formula  symmetry  method  formation energy per atom [eV/atom]  experiment
Tl₂O (thallium(I) oxide)  R3̄m  r2SCAN, corrected for spin-orbit coupling  -0.59  formation enthalpy = -179 kJ/mol